Computed values

1. wurtzite indium antimonide, +3% shear strain between [0001] and [1-100]: PBEsol+D3(BJ) (remark: doubtful: the gap is so narrow that the bands may be crossed or inverted) theoretical smallest valence-to-conduction band gap at the same k-point 0.051 eV [observed: unstrained InSb (F-43m): band gap = 0.16 eV]